Computed values

According to r²SCAN+rVV10, tetragonal ZrSiO4(110) with a cubic TiRu(100) overlayer has a minimum interfacial distance of 1.96 angstrom and an interface dipole of -0.119 eV.
According to r2SCAN, CaMnIn4S8 [R3m, rhombohedral] has a cell volume per atom of 23.6 A^3/atom.
At the r2SCAN level, Sr2CaPt2 [P4/mbm, tetragonal] shows a color coordinate L* of 73, a CIELAB a* (+ red, − green) of -3, a b* value of 3 and a chroma C* of 4.
At the r2SCAN level, Sc5Al2Bi2 [Cmce] shows a color coordinate L* of 69, a CIELAB a* (+ red, − green) of 2, a b* value of 1 and a chroma C* of 2.
At the r²SCAN + spin-orbit coupling level, electrons in Sr3AlO4F [I4/mcm] shows a Seebeck coefficient at 900 K and a carrier concentration of 1e+18 cm⁻³ of -533 uV/K, a Seebeck coefficient at 900 K and a carrier concentration of 1e+19 cm⁻³ of -337 uV/K, a Seebeck coefficient at 900 K and a carrier concentration of 1e+20 cm⁻³ of -161 uV/K and a Seebeck coefficient at 900 K and a carrier concentration of 1e+21 cm⁻³ of -77 uV/K.
At the r²SCAN+rVV10 with HSE06 band edges level, a cubic Au(100) contact to monoclinic Lu2Si2O7(110) (remark: this method failed a lab check: a barrier's change between two metals on one substrate) shows an n-type Schottky barrier of 3.18 eV and a p-type Schottky barrier of 3.55 eV.
At the HSE06 level, the neutral O vacancy (VO) in Na2GeTeO6 [R3, rhombohedral] shows a change in total supercell magnetisation on introducing a vacancy of 0.00 μ_B.
According to r2SCAN, the N 1s core level of V8N [P42/mnm, tetragonal] (reference: TiN, in space group 225) has a binding energy below the Fermi energy of 397.21 eV, a binding energy shift ΔEB of 0.04 eV, an initial-state contribution to the core-level shift of -0.07 eV and a final-state contribution to the CLS of 0.12 eV.
At the r2SCAN level, HfV2Co [Cm, monoclinic] shows a ρ of 9.68 g/cm³, a cohesion energy of 5.20 eV/atom and a DOS(EF) of 0.799 per eV per atom.
At the PBEsol level, Ni replacing Mo (NiMo) (site 1 of 2) in β′-molybdic oxide [P21/c, monoclinic] (1 of 8 replaced) shows a total spin moment per cell of 2 μ_B and a largest on-site spin moment of 0.706 μ_B.
According to r²SCAN+rVV10 shifted to the HSE06 gap, K2Ce2S5 [Cmce, orthorhombic] has a refractive index along the a axis at 589 nm of 2.69, a refractive index nb at 589 nm of 3.23 and a nc(589 nm) of 3.24.
According to r²SCAN+rVV10, skippenite (Bi2TeSe2) [R-3m, rhombohedral] (remark: without LO-TO splitting) has a highest-frequency Γ mode without LO–TO splitting of 171 cm⁻¹. When it is measured, the highest zone-centre phonon is 159 cm⁻¹ (rhombohedral tetradymite-type, 300 K, polarised micro-Raman).
At the r2SCAN level, Ag4GeP10 [R3m, rhombohedral] shows an Ag 4d electron count per atom (filled states) of 9.8, an occupied Ag 4d band center relative to the Fermi level of -4.75 eV, a Ge 4s electron count per atom (filled states) of 1.7, an occupied Ge 4s band center relative to the Fermi level of -8.50 eV, a Ge 4p electron count per atom (filled states) of 2.4 and an occupied Ge 4p band center relative to the Fermi level of -3.85 eV.
At the r²SCAN+rVV10 level, RhTeI [C2/m] shows an EFG Vzz (Rh) of -2.22 ×10²¹ V/m², an EFG asymmetry parameter η at the Rh site of 0.43, an EFG Vzz (Te) of -11.8 ×10²¹ V/m², an EFG asymmetry parameter η at the Te site of 0.83, an EFG Vzz (I) of 14.5 ×10²¹ V/m² and an EFG asymmetry parameter η at the I site of 0.13.
At the r2SCAN level, Ti5Ga2As [Amm2] shows a G of 85.7 GPa, a Young's modulus of elasticity of 212 GPa, a ν of 0.24, a ρ of 5.85 g/cm³, a B of 134 GPa and a universal anisotropic index of 0.10.
According to r²SCAN+rVV10, Fm-3m RbF(100) on Pm-3m BaSnO3(100) has a work of separation of 1.82 J/m^2, a minimum interfacial distance of 2.12 angstrom and an interface dipole of -2.14 eV.
At the r2SCAN level, MoPt3Si4 [Pnma] shows a mean Bader charge on molybdenum atoms of 0.37 e, a mean Bader charge on platinum atoms of -1.21 e and a mean Bader charge on silicon atoms of 0.81 e.
At the r2SCAN level, zinc oxysulfate [Cmcm, orthorhombic] (remark: has imaginary modes) shows a high-frequency dielectric constant of 2.80, a refr. index of 1.67, an optical anisotropy Δn of 0.020, a normal-incidence reflectivity from ε∞ of 0.064, an electronic polarizability of 15.5 Å³ per formula unit and a highest polar longitudinal optical phonon frequency of 1290 cm⁻¹.
According to r2SCAN, Sr4Pd5ZnP6 [Immm, orthorhombic] has an ε′(633 nm) of 3.2 and an ε2 at 633 nm of 11.
According to r²SCAN-L, TiCuGe [P-62m, hexagonal] has a cell volume per atom of 14.5 A^3/atom.
At the HSE06 level, InGaSnO5 [P2/m, monoclinic] shows a computed Eg^dir of 3.26 eV.
At the mBEEF level, TaTiMoPd [P4mm, tetragonal] shows a formation enthalpy of -0.37 eV/atom.
At the r²SCAN+rVV10 level, Na2LiSnBr6 [R3, rhombohedral] shows a computed VBM–CBM gap of 0.33 eV.
At the HSE06 on a learned potential's paths level, O vacancy migration in KRaGdWO6 [F-43m, cubic] (ion charge: -2, path: the easiest) shows a diffusion barrier of 1.39 eV.
According to r²SCAN+rVV10, LaCeBr6 [Amm2, orthorhombic] has a total magnetic moment per atom of 0.00 μB/atom.
At the HSE06 level, a Ti–Zn defect pair (TiIn–ZnIn) in bixbyite indium sesquioxide [Ia-3, cubic] (remark: shallow levels aren't counted) shows a lowest stable charge state q_min of 0 e.
According to r²SCAN+rVV10 with HSE06 band edges, a vertical SnS/MoTeSe heterostructure of monolayers (remark: this method failed a lab check: barrier for holes) has a VBO (bottom layer − the top layer) of -0.537 eV.
According to r²SCAN+rVV10, TeS [P212121, orthorhombic] has a cell volume per atom of 32.3 A^3/atom.
At the r²SCAN+U+rVV10 level, Mn2AuI8 [C2/m] shows a Mn local moment of 4.44 μ_B.
At the rev-vdW-DF2 level, Ca3W2N6 [I4/mmm, tetragonal] shows a mean density of states in a window of roughly ±0.4 eV centred on EF of 0.099 states/eV per atom.
According to the study of adsorption in HSE06 (starting from r²SCAN's structures), a (130)-oriented Mo3CoB3 surface [Cmcm, orthorhombic] has a HSE06 adsorption energy of H of -0.95 eV.
According to HSE06, YPt4Ag [F-43m] has a mean density of states in a window of roughly ±0.2 eV centred on EF of 0.504 states/eV per atom.